Computed values

Within r²SCAN, LiGdCl4 (I41/a) is found to have a mean atomic volume of 23.0 Å³/atom. In experiments on LiGdCl4 (I41/a), the volume is 22.91 Å³/atom (diffraction).
Within r²SCAN, LaPtGa (Pnma) (remark: metallic, and in good metals electrons carry most of the heat) is found to have a B/G ratio of 3.86, a longitudinal sound velocity of 3.61 km/s, a transverse elastic wave velocity vt of 1.59 km/s, a Debye velocity of 1.79 km/s, a ΘD of 191 K and a κph,min of 0.49 W/m-K.
Within r²SCAN, SrIr4P3 (P4/mmm) is found to have a strontium electric field gradient (Vzz) of -4.09 ×10²¹ V/m², a (Vxx − Vyy)/Vzz at the Sr site of 0.00, a Sr quadrupolar coupling magnitude of 30.2 MHz and a highest zero-field quadrupole resonance frequency of the Sr nuclei of 5.03 MHz.
a hcp erbium(10-10) slab (top layer Er, then Er) was studied in r²SCAN, where its surface formation energy equals 1.16 J/m2.
Within r²SCAN, a neutral vacant Hf site in Sc4HfN5 (Immm) (μ_Hf at the Hf-rich limit) is found to have a formation energy before geometry optimization of 7.49 eV and a change in total magnetization of 0.0 μB.
SmPdTl (P-62m) was studied in r²SCAN, where its ε2 at 3 eV excluding the intraband (Drude) term equals 17 and its ε2 at 5 eV excluding the intraband (Drude) term equals 6.4.
Within r²SCAN+U, the (001) surface of farringtonite-type Co3(PO4)2 (P21/c) (ending in half a plane of Co over O) is found to have a position of filled surface states above the valence band edge of 0.16 eV, a depth of empty surface states below the conduction band minimum of 0.93 eV and a direction-averaged surface stress (tensile positive) of -1.1 N/m.
Within r²SCAN+rVV10, AuIBr (P-1) is found to have a plasma frequency ωp of 2.85 eV, a √⟨v_F²⟩ of 4.48 ×10⁵ m/s, a λ × ρ0 of 29.2 ×10⁻¹⁶ Ω m², a smallest intraband plasma frequency of 0.32 eV, a highest plasma frequency ωp in any direction of 4.07 eV and a ρλ product along the best axis of 13.9 ×10⁻¹⁶ Ω m².
Within r²SCAN+SOC, kiddcreekite (Cu6SnWS8) (remark: The undoped crystal's own electrons and holes change the coefficient by 10 μV/K or more up to 10¹⁸ per cm³ at 600 K and up to 10¹⁹ at 900 K, and the second set's often at heavier doping and lower temperature too. Those values hang on the gap, and on giving electrons and holes the same relaxation time. r2SCAN usually makes a gap too narrow. HSE06 gives these bands a gap of 1.60 eV) is found to have an intrinsic S at 600 K of -376 μV/K and an intrinsic S at 900 K of -160 μV/K.
C14H12ClN5 (P-1) was studied in HSE06, where its calculated bandgap equals 4.19 eV.
Within rVV10, SnBi4S7 (P-3m1) (ε_[11-20] = -2.4%, uniaxial) is found to have a lowest optical phonon frequency at Γ (imaginary shown as negative) of 17.69 cm-1.
Within r²SCAN+U, Ba3FeSn2O9 (P-3m1) is found to have a d ln μ/d ln V of the magnetic moment μ of 0.37 and a bulk modulus of 149 GPa.
MnGaO3 (Cmcm) was studied in r²SCAN+U, where its NN Ga–O separation equals 1.85 angstrom and its NN Mn–O separation equals 1.96 angstrom.
Within PBEsol, Ni3HgAlGa (Pmmm) (periodic 1/1 multilayer) is found to have a mean atomic volume of 12.9 Å³/atom.
Ag2CdGeTe4 (I-4) (temperature: 300, bands: hse06, carriers: electrons, doping: 19) was studied in strained cells' stresses (r²SCAN+rVV10), where its longitudinal elastic modulus (AMSET input) equals 64 GPa.
Within SOGGA, SnGe3O8 (R-3) is found to have a calculated bandgap of 1.27 eV.
Mg2CdZn2Se5 (R3m) was studied in HSE06, where its me* equals 0.15 mₑ.
PtGeSe3 (C2/m) was studied in r²SCAN+rVV10 and r²SCAN, where its αe equals 0.161, its binding energy of the electron polaron equals 4.2 meV, its polaron mass for electrons equals 0.38 mₑ, its Fröhlich α (holes) equals 0.242, its hole polaron stabilization energy equals 6.4 meV and its polaron effective mass mp* (holes) equals 0.90 mₑ.
Within r²SCAN+SOC, electrons in In2AlAsSe3 (Cm) is found to have a Seebeck coefficient α for a doping density of 1e+18/cm³ at 900 K of -404 μV/K, a Seebeck coefficient α for a doping density of 1e+19/cm³ at 900 K of -225 μV/K and a Seebeck coefficient α for a doping density of 1e+20/cm³ at 900 K of -104 μV/K.
Li3TaO4 (Pmn21) (at 5 GPa) was studied in r²SCAN, where its calculated minimum direct band gap equals 4.551 eV. Experiment gives Li3TaO4 (alloy, Fm-3m) at ambient pressure a smallest direct gap of 4.95 eV (diffuse reflectance).
CePtIn4 (Cmcm) was studied in r²SCAN, where its In 5s orbital occupancy per atom equals 1.1, its centre of gravity of the occupied In 5s states with respect to the Fermi energy equals -5.75 eV, its In 5p orbital occupancy per atom equals 2.0 and its centre of gravity of the occupied In 5p states with respect to the Fermi energy equals -3.25 eV.
NbNiSb (Pnma) was studied in r²SCAN, where its partial DOS of Nb 4d states at EF per eV and Nb atom equals 0.22, its partial DOS of Ni 3d states at EF per eV and Ni atom equals 0.081, its partial DOS of Sb 5s states at EF per eV and Sb atom equals 0.004 and its partial DOS of Sb 5p states at EF per eV and Sb atom equals 0.025.
Within r²SCAN+SOC, BaCu2P4 (Fddd) (remark: The undoped crystal's own electrons and holes change the coefficient by 10 μV/K or more up to 10²¹ per cm³ at 300 K, up to 10²¹ at 600 K and up to 10²¹ at 900 K, and the second set's often at heavier doping and lower temperature too. Those values, of which some even have their sign reversed, hang on the overlap, and on giving electrons and holes the same relaxation time. r2SCAN can close a real gap. HSE06 gives these bands no gap) is found to have an intrinsic Seebeck coefficient at room temperature with DOS scattering of -13 μV/K, an intrinsic Seebeck coefficient at 600 K with DOS scattering of -18 μV/K and an intrinsic Seebeck coefficient at 900 K with DOS scattering of -21 μV/K.
Within Stillinger-Weber (force field), Hg3Zn2S5 (I-4m2) is found to have a bulk elastic modulus of 76 GPa.
largely disordered Sr on an a-Al2O3 substrate, interfacial oxygen 7 nm⁻² was studied in r²SCAN (remark: a learned potential made the glass; this method failed its lab check), where its effective gate work function φm,eff equals 3.204 eV.
Within HSE06+SOC, Bi2Ge3Se6 (R3m) is found to have an intrinsic S at room temperature of -3 μV/K, an intrinsic S at 600 K of -7 μV/K and an intrinsic S at 900 K of -10 μV/K.
Mo2CoB2 (Immm) was studied in r²SCAN, where its zero-point volume expansion equals 0.55 % of volume, its equilibrium volume at room temperature equals 10.22 Å³/atom, its density at room temperature equals 8.86 g/cc, its bulk modulus without zero-point or thermal effects equals 325 GPa, its bulk modulus at 0 K equals 319 GPa and its bulk modulus at room temperature equals 315 GPa.
an AgCuAl2Te4(100) slab (I-4) was studied in r²SCAN, where its surface formation energy equals 0.60 J/m2.
Within DD-RSH-CAM, F on O's site in SiO2 (Cc) (site 4a at 0.44 0.44 0.02) is found to have an ε(1+/0) − Ev of 7.53 eV, a donor ionization energy (1+/0) of 3.52 eV, an acceptor ionization energy (0/1−) of 7.79 eV and an Ec − ε(0/1−) of 3.26 eV.
MgZn4O5 (P3m1) (temperature: 300, mass of: Mg, mass: 65.4) was studied in Boltzmann equation in the hybrid HSE06, with Mg's mass set to 65.4, where its average κL at room temperature (HSE06 BTE, one element's mass modified) equals 42.74 W/m-K, its largest eigenvalue of the κl tensor at room temperature (Peierls–Boltzmann equation, HSE06, mass of one species rescaled) equals 46.70 W/m-K, its HSE06 Boltzmann-transport lattice thermal conductivity κl along the poorest-conducting direction at room temperature after mass substitution on one element equals 34.82 W/m-K, its HSE06 BTE anisotropy factor of κ_lat (max/min over directions) at room temperature with the mass of one atomic species changed equals 1.34, its mean lattice thermal conductivity κl at room temperature from HSE06 Boltzmann transport, with all elements monoisotopic and one assigned a different mass equals 47.40 W/m-K and its phonon ⟨Γ/ω⟩ at room temperature (HSE06, BTE, modified mass for one element) equals 0.86 %.
CeCuOS (P4/nmm) was studied in PBEsol, where its E_form equals -1.98 eV per atom.
Within r²SCAN, Ba2Rh5As4 (Fmmm) is found to have an ε2 at 0.5 eV excluding the intraband (Drude) term of 68, an ε2 at 0.75 eV excluding the intraband (Drude) term of 47, an ε2 at 1 eV excluding the intraband (Drude) term of 24, an ε2 at 1.25 eV excluding the intraband (Drude) term of 12, an ε2 at 1.5 eV excluding the intraband (Drude) term of 11 and an ε2 at 2 eV excluding the intraband (Drude) term of 14.